Computed values

At the DFT-r2SCAN level, Ir$_{2}$Mg$_{2}$B [#71] shows an interband part of Im ε(ω) at a photon energy of 0.5 eV of 10, an interband part of Im ε(ω) at a photon energy of 0.75 eV of 16, an interband part of Im ε(ω) at a photon energy of 1 eV of 13, an interband part of Im ε(ω) at a photon energy of 1.25 eV of 11, an interband part of Im ε(ω) at a photon energy of 1.5 eV of 9.8 and an interband part of Im ε(ω) at a photon energy of 2 eV of 7.9.
At the DFT-r2SCAN level, Zn$_{3}$Ni$_{4}$Ta$_{2}$ [#164] shows a Ta 5d orbital occupancy per atom of 4.4, an occupied Ta 5d band center relative to the Fermi level of -3.03 eV, a Ni 3d orbital occupancy per atom of 8.9, an occupied Ni 3d band center relative to the Fermi level of -2.34 eV, a Zn 3d orbital occupancy per atom of 9.9 and an occupied Zn 3d band center relative to the Fermi level of -7.57 eV.
According to an estimate of Ce³⁺'s light (r²SCAN+U ΔSCF and a learned potential's force constants), LuKCs$_{2}$H$_{6}$ [#225] has an estimated ΔE$_{Stokes}$(Ce³⁺) of 0.24 eV and an estimated bandwidth of each component of the Ce³⁺ emission doublet at 300 K of 312 meV.
At the r²SCAN+rVV10 level, AlNaSb4 [Pnma] shows a net spin moment of 0.0 Bohr magnetons per atom.
According to r²SCAN+rVV10 with HSE06 band edges, Fm-3m SrF2(110) on R-3m RbNdS2(10-14), fit 2 (remark: 4f levels left out) has a valence band step from RbNdS$_{2}$ to SrF$_{2}$ of -4.60 eV and a conduction band step from RbNdS$_{2}$ to SrF$_{2}$ of 1.40 eV.
According to DFT-r2SCAN, AgPtZr$_{6}$ [#200] has an intrinsic resistivity at 300 K of 84 μΩ·cm.
At the DFT-r2SCAN level, AgPd$_{12}$La$_{4}$ [#229] shows a plasma frequency of 3.74 eV, a root-mean-square Fermi velocity of 7.21 ×10⁵ m/s and a ρ$_{0}$ × λ of 26.0 ×10⁻¹⁶ Ω m².
According to PBEsol+DMFT, In$_{3}$Co$_{4}$Mn [#166] has a theoretical band-gap energy of 0.0 eV.
According to r²SCAN+rVV10, C$_{6}$H$_{8}$CaN$_{2}$O$_{8}$S$_{2}$ [#2] has an elastic stiffness constant C$_{24}$ of 9.4 GPa, an elastic stiffness constant C$_{25}$ of 3.7 GPa, an elastic stiffness constant C$_{26}$ of 5.2 GPa, an elastic stiffness constant C$_{34}$ of 23.3 GPa, an elastic stiffness constant C$_{35}$ of 16.1 GPa and an elastic stiffness constant C$_{36}$ of 7.3 GPa.
At the DFT-r2SCAN level, BaLaPd2 [Pmn21] shows a bulk modulus of 48 GPa.
According to HISS+SOC, MgSrC$_{2}$O$_{6}$ [#148] ((0001)-plane biaxial strain: +2%) has a theoretical direct gap E$_{g}$,dir of 8.252 eV.
According to r²SCAN shifted to the HSE06 gap, Cu$_{2}$BaGeS$_{4}$ [#23] has a n (E ∥ a, λ = 589 nm) of 2.63, a refractive index along the b axis at 589 nm of 2.48 and a refractive index for 589 nm light polarised parallel to the c-axis of 2.50.
According to DFT-r2SCAN, ZnAg$_{2}$SiO$_{4}$ [#82] (remark: signs depend on the cell's orientation) has an ionic part of the EO coefficient r$_{63}$ of 2.20 pm/V, an ionic part of the EO coefficient r$_{41}$ of 0.03 pm/V, an ionic part of the EO coefficient r$_{13}$ of -0.57 pm/V and an ionic part of the EO coefficient r$_{51}$ of 0.24 pm/V.
At the r²SCAN+U level, RhNiKF$_{6}$ [#74] shows an electron effective mass along the b axis of 1.2 mₑ.
At the DFT-r2SCAN level, WNb$_{4}$Ge$_{3}$ [#140] shows an elastic stiffness constant C$_{11}$ of 380 GPa, an elastic stiffness constant C$_{12}$ of 141 GPa, an elastic stiffness constant C$_{13}$ of 110 GPa, an elastic stiffness constant C$_{33}$ of 368 GPa, an elastic stiffness constant C$_{44}$ of 89.8 GPa and an elastic stiffness constant C$_{66}$ of 122 GPa.
At the DFT-r2SCAN level, thortveitite (Sc2Si2O7) [C2/m] (at 600 K) shows a cutoff frequency for 50% of the phonon heat transport of 94 cm^-1 and a cutoff frequency for 90% of the phonon heat transport of 403 cm^-1.
According to DFT-r2SCAN, CaMg4Au [Pmma] has an interband part of Im ε(ω) at a photon energy of 3 eV of 4.3 and an interband part of Im ε(ω) at a photon energy of 5 eV of 2.1.
According to r²SCAN+rVV10, Bi$_{3}$Pt$_{4}$Sr$_{2}$Sb [#115] has an unscreened plasma energy of the conduction electrons of 3.79 eV, a smallest eigenvalue of the unscreened plasma frequency tensor of 2.06 eV, a lowest plasmon excitation energy of 12.08 eV, a plasmonic quality factor −ε$_{1}$/ε$_{2}$ at 633 nm of 0.22, a solar absorptance α$_{s}$ (opaque) of 43 % and a luminous transmittance of a 10 nm thick film of 35 %.
According to DFT-r2SCAN, BeCsAsO$_{4}$ [#33] has an E(VB) − E(VB−1) of 0.00 eV.
According to PET-OMat-S (machine-learned potential), Al$_{4}$NiCoRh$_{2}$ [#99] has a bulk modulus of 175 GPa.
At the r²SCAN shifted to the HSE06 gap level, Y$_{3}$O$_{3}$S [#148] shows a theoretical onset–gap separation (E$_{onset}$ − E$_{gap}$) of 0.44 eV, a direct absorption onset at α = 10 μm⁻¹ of 1.99 eV, an α at 589 nm (direct transitions only) of 22 per μm and a maximum theoretical PV efficiency for a 0.5-micrometer-thick absorber (direct absorption only) of 18.5 %.
At the DFT-r2SCAN level, the O$_{\mathrm{C}}$–As$_{\mathrm{C}}$ center in cubic diamond (C) (remark: As_C–O_C(0) has rearranged away from the named sites) shows a (0/+1) CTL above the VBM of 1.22 eV.
According to DFT-r2SCAN, ScSr$_{2}$GeS$_{5}$ [#36] has an EFG tensor eigenvalue V$_{zz}$ for Sc of 2.52 ×10²¹ V/m², a Sc-site field-gradient asymmetry parameter of 0.96, a modulus of the scandium nuclear quadrupole coupling e²Qq/h of 13.4 MHz, a frequency of the uppermost Sc NQR line of 2.59 MHz, an EFG tensor eigenvalue V$_{zz}$ for Ge of -8.27 ×10²¹ V/m² and a Ge-site field-gradient asymmetry parameter of 0.79.
At the r²SCAN+rVV10 level, PaGa$_{2}$NaI$_{8}$ [#10] shows an energy above the hull (EAH) of 86 meV atom⁻¹, a cohesive energy of 2.97 eV atom⁻¹, a crystal density of 4.81 g/cc and a spin-orbit-corrected formation energy per atom of -0.825 eV atom⁻¹.